Calculated properties

* Cu4Ga3AlSe8 in P1: DFT (r2SCAN) conduction-band effective mass 33° off the ac-plane normal 0.11 m₀, electron effective mass at 28° from the normal to the ab plane 0.12 m₀, electron effective mass in a direction tilted 11 degrees from the a axis 0.12 m₀
* Tl2BaP4O12 in #82: DFT (r2SCAN) conduction-band effective mass parallel to the ab plane 3.4 m₀, electron effective mass me* along the c direction 0.84 m₀
* Mn3CrO8 in #166: r²SCAN+U+rVV10 conduction-band effective mass parallel to the ab plane 4.5 m₀, electron effective mass me* along the c direction 3.6 m₀
* Cs2VBr4F2 in C2/m: r²SCAN+U+rVV10 effective mass of electrons at an angle of 13° to the crystallographic c axis 13 m₀, electron effective mass at 13° from the normal to the bc plane 29 m₀
* Rb2Pb2Ti2O7 in #164: DFT (r2SCAN) conduction-band effective mass parallel to the ab plane 0.68 m₀, electron effective mass me* along the c direction 0.95 m₀
* Na2HoMoO4(PO4) in Ibca: DFT (r2SCAN) electron effective mass along the a axis 2.6 m₀, electron effective mass me* along the c direction 4.1 m₀, electron effective mass along b 41 m₀
* Bi3(Se2O5)(SeO3)3F in #4: DFT (r2SCAN) electron effective mass along b 1.6 m₀, electron effective mass in a direction tilted 9 degrees from the a axis 2.0 m₀, electron effective mass at 9° from the normal to the ab plane 8.8 m₀
* Mn2(PO4)(P2O7) in #2: r²SCAN+U effective mass mn* for electrons 10° away from [1−1−1] 1.6 m₀, electron effective mass in a direction tilted 14 degrees from the a axis 3.4 m₀, effective mass mn* for electrons 19° away from [01−1] 11 m₀
* chalcopyrite cadmium germanium diarsenide: r²SCAN+rVV10 conduction-band effective mass parallel to the ab plane 0.036 m₀, electron effective mass me* along the c direction 0.021 m₀; vs measured: electron mass = 0.02 m_e, electron mass = 0.035 m_e (chalcopyrite, 300 K)
* BaWO3(SeO3) in P21/c: DFT (r2SCAN) electron effective mass along b 1.2 m₀, electron effective mass at 17° from the normal to the bc plane 2.9 m₀, effective mass of electrons at an angle of 17° to the crystallographic c axis 6.7 m₀
* Mg2Cd3TeS4 in I-4m2: r²SCAN+rVV10 conduction-band effective mass parallel to the ab plane 0.20 m₀, electron effective mass me* along the c direction 0.20 m₀
* C20H44Li2N4 in #2: r²SCAN+rVV10 effective mass mn* for electrons 18° away from [1−11] 1.4 m₀, electron effective mass at 17° from the normal to the ab plane 4.6 m₀, electron effective mass in a direction tilted 23 degrees from the a axis 9.2 m₀
* CaTi2O5 in #55: DFT (r2SCAN) electron effective mass me* along the c direction 0.91 m₀, electron effective mass along the a axis 13 m₀, electron effective mass along b 15 m₀
* (NO2)RhF6 in P2/m: r²SCAN+rVV10 electron effective mass along the a axis 7.9 m₀
* MgV2(PO4)2 in #15: r²SCAN+U electron effective mass along b 0.57 m₀, effective mass mn* for electrons 10° away from [101] 3.1 m₀, effective mass mn* for electrons 6° away from [10−1] 5.4 m₀
* PbOsF6 in #2: DFT (r2SCAN) effective mass mn* for electrons 14° away from [101] 14 m₀